{"formula": "Rb2ZnH12S2O14 (P21/c, 62 atoms per cell, 293 K, diffraction)", "source": "measured", "volume of the conventional unit cell": "685.1 Å³, or 11.05 Å³ per atom"}
{"formula": "CuBIr (Fdd2, 48 atoms per cell, diffraction)", "source": "measured", "volume of the conventional unit cell": "563.7 Å³, or 11.74 Å³ per atom"}
{"formula": "Rb2IrF6 (P-3m1, 9 atoms per cell, 296 K, diffraction)", "source": "measured", "volume of the conventional unit cell": "148.1 Å³, or 16.45 Å³ per atom"}
{"formula": "SrSi2 (P4332, Z = 4, diffraction)", "source": "measured", "volume of the conventional unit cell": "276.5 Å³, or 23.04 Å³ per atom"}
{"formula": "HoRh (CsCl type, Pm-3m, 2 atoms per cell)", "source": "measured", "volume of the conventional unit cell": "38.85 Å³, or 19.43 Å³ per atom"}
{"formula": "NbIr (P4/mmm, Z = 1, diffraction)", "source": "measured", "volume of the conventional unit cell": "31.29 Å³, or 15.64 Å³ per atom"}
{"formula": "Ba2YCu3O7 (Pmmm, 13 atoms per cell, diffraction)", "source": "measured", "volume of the conventional unit cell": "173.3 Å³, or 13.33 Å³ per atom"}
{"formula": "Tb3Co4Ge13 (Y3Co4Ge13 type, Pm-3n, 40 atoms per cell)", "source": "measured", "volume of the conventional unit cell": "676.6 Å³, or 16.92 Å³ per atom"}